Simulation summary

When Sc3Co2Ge3 (space group Cmcm) is calculated with r2SCAN, the highest spin moment in any atom-centred sphere is 1.07 Bohr magnetons and the energy by which the best altermagnetic configuration is favored over the best non-altermagnetic one is -24 meV per magnetic atom.
When Sc2MnZnC (space group P4/mmm) is calculated with r2SCAN, the highest spin moment in any atom-centred sphere is 2.91 Bohr magnetons.
We ran r2SCAN+U on CoSn2O5 (space group Cmcm) and found that its highest spin moment in any atom-centred sphere is 2.56 Bohr magnetons.
We ran r2SCAN on MnFeRuGa (space group Cm) and found that its highest spin moment in any atom-centred sphere is 3.40 Bohr magnetons and its energy by which the best altermagnetic configuration is favored over the best non-altermagnetic one is -29 meV per magnetic atom.
When AgSb2O6 (space group C2/m) is calculated with r2SCAN, the highest spin moment in any atom-centred sphere is 0.46 Bohr magnetons.
When Ti3PdIn2 (space group P4/mmm) is calculated with r2SCAN, the highest spin moment in any atom-centred sphere is 1.10 Bohr magnetons.
When LiEuNiF6 (space group P-31c) is calculated with r2SCAN+U, the highest spin moment in any atom-centred sphere is 5.90 Bohr magnetons and the energy by which the best altermagnetic configuration is favored over the best non-altermagnetic one is -117 meV per magnetic atom.
When Li3Bi2NpSe6 (space group C2/m) is calculated with r2SCAN, the highest spin moment in any atom-centred sphere is 3.74 Bohr magnetons.
When fayalite (iron orthosilicate) is calculated with r2SCAN+U, the highest spin moment in any atom-centred sphere is 3.49 Bohr magnetons, the avg. spin splitting (VBM − 1 eV to VBM) is 0.004 eV, the average spin splitting in the lowest 1 eV of unoccupied states is 0.008 eV and the energy by which the best altermagnetic configuration is favored over the best non-altermagnetic one is 1.4 meV per magnetic atom. Experiment gives it an ordered moment of 4.41 μB (single crystal, for Fe, single-crystal neutron diffraction).
When RbVCl3 (space group P6_3/mmc) is calculated with r2SCAN+U+rVV10, the highest spin moment in any atom-centred sphere is 2.43 Bohr magnetons and the energy by which the best altermagnetic configuration is favored over the best non-altermagnetic one is -0.6 meV per magnetic atom. In experiments on RbVCl3 (P63/mmc), the ordered moment is 2.31 μB (for V, extrapolated to 0 K, by neutron scattering).
We ran r2SCAN on BaLa2MnN4 (space group Cmcm) and found that its highest spin moment in any atom-centred sphere is 2.21 Bohr magnetons.
When Cu2VO4(OH) (space group P2_12_12_1) is calculated with r2SCAN+U, the highest spin moment in any atom-centred sphere is 0.73 Bohr magnetons, the avg. spin splitting (VBM − 1 eV to VBM) is 0.007 eV, the average spin splitting in the lowest 1 eV of unoccupied states is 0.00 eV and the energy by which the best altermagnetic configuration is favored over the best non-altermagnetic one is 0.2 meV per magnetic atom.